Computed values

Calculations on ordered YOBr$_{0.5}$Cl$_{0.5}$ (R3m) with r2SCAN+rVV10 yield a self-trapping energy E$_{ST}$ of a hole of 0.39 eV and a single-particle level of the hole polaron measured from the VBM of 1.44 eV.
With DFT (PBE), we obtain for CoPd2Ni (P4/mmm) a unit-cell edge length a of 3.826 Å and a unit cell dimension c of 3.640 Å.
With r2SCAN, we obtain for a crystal of SnS with silver doping of 10^19.7 per cm³, thermally annealed at 350 °C following 500 °C growth at anion share 1 under hydrogen at 10^−4 bar (remark: hydrogen from H2 or its compound with the anion, whichever gives it the lower chemical potential; in holes, at the solubility limit) a log₁₀(doping limit/cm⁻³) of 20.09.
Calculations on K$_3$Al$_2$V$_3$O$_{12}$ (Ia$\bar{3}$d) with hybrid DFT (HSE06) yield a calculated E$_g$ (direct) of 4.87 eV.
With HSE06+D3, we obtain for Cs$_5$(O$_2$)F$_5$ (Cmmm) a largest atomic magnetic moment of 0.55 μB, a saturation magnetic polarisation J$_s$ of 0.07 T and an energy change from FM to the most stable non-FM ordering of 0.0 meV per magnetic atom.
With DFT (r2SCAN), we obtain for La2Ir2I (P-6m2) a net spin moment of 0.0 μB/atom.
With DFT (r2SCAN), we obtain for Dy$_2$CoCrO$_6$ (P2$_1$/c) (remark: 4f levels left out) a calculated electronic band gap of 0.5 eV.
Calculations on Sb2TeSe2 (Pm) with rev-vdW-DF2 yield a D$_{calc}$ of 5.82 g cm⁻³.
With DFT (r2SCAN), we obtain for AcAsO$_4$ (I4$_1$/a) a largest principal effective mass of holes of 8.09 m0, a separation ΔE between the top valence band and the next lower band at the hole band edge of 0.21 eV, a smallest splitting between the lowest and next conduction bands near the conduction band minimum of 1.69 eV and a minimum splitting between the top two valence bands near the VBM of 0.00 eV.
With DFT (r2SCAN), we obtain for Li$_2$IrSi$_3$ (P6$_3$/mmc) a D$_{calc}$ of 5.70 g cm⁻³, a cohesive energy of 4.56 eV per atom and a density of states at the Fermi level of 0.24 per eV per atom.
With phonons alone in r2SCAN, at 300 K, we obtain for AuBe5-type LuCu$_5$ an electron MFP at 300 K from r²SCAN of 6.7 nm.
With MACE-MPA-0 (machine-learned potential), we obtain for Hf$_5$GaSn$_3$ (P6$_3$/mcm) (-0.5% [1$\bar{1}$00] uniaxial strain) a total energy per atom referenced to zero strain of 0.326 meV per atom and an applied uniaxial stress (σ > 0 for tension) of -1.014 GPa.
With PBE, from the Fermi surface, we obtain for YAuSi (P6$_3$/mmc) a mean plasma frequency of 3.34 eV.
With hybrid DFT (HSE06), we obtain for scandium triiodide (R$\bar{3}$) a calculated E$_g$ (direct) of 3.29 eV.
Calculations on RbNaSiO$_3$ (P2$_1$) with r2SCAN+rVV10 yield a net spin moment of 0.0 μB/atom.
With DFT (r2SCAN), we obtain for CsCaTaO4 (I-4) an ε$_s$ of 5.
With r2SCAN+rVV10, we obtain for Cu$_2$ZrCl$_6$ (C2/m) a D$_{calc}$ of 3.42 g cm⁻³, a signed distance to the hull of all other phases (positive above) of 5 meV per atom and a cohesive energy of 3.94 eV per atom.
With r2SCAN+rVV10, we obtain for Na4In2H (Cmmm) a largest atomic magnetic moment of 0.08 μB, a saturation magnetic polarisation J$_s$ of 0.00 T, a spin polarization ratio at the Fermi energy (absolute value) of 0.0 % and an energy change from FM to the most stable non-FM ordering of -16 meV per magnetic atom.
With DD-r2SCANH with spin-orbit coupling, we obtain for KInSn$_2$S$_6$ (Cm) a calculated electronic band gap of 3.2 eV. Experiment gives KInSn2S6 (layered SnS2-derived, trigonal, R-3m) a band gap of 2.17 eV (powder, 300 K, UV-Vis diffuse reflectance).
Calculations on EuNi$_4$Au (F$\bar{4}$3m) with DFT (r2SCAN) yield a volume per atom of 14 A^3/atom.
Calculations on Si: the Si(001) surface with 1 C, 2 Si and 2 H added, structure 643c9d with PBEsol yield an energy relative to the initial configuration of 0.06 eV.
Calculations on Rb2ThBr6 (P2_1/c) with r2SCAN+rVV10 yield a D$_{calc}$ of 4.37 g cm⁻³, a signed distance to the hull of all other phases (positive above) of -42 meV per atom and a cohesive energy of 3.90 eV per atom.
With DFT (PBEsol), we obtain for Ti$_2$AlN (P6$_3$/mmc) (biaxial ε$_∥$ = +0.5%, (0001) plane) a strain perpendicular to the (0001) plane of -0.311 %.
Calculations on TlYCdTe$_3$ (R3m) with r2SCAN+rVV10 yield a D$_{calc}$ of 6.34 g cm⁻³, a signed distance to the hull of all other phases (positive above) of 24 meV per atom and a cohesive energy of 3.57 eV per atom.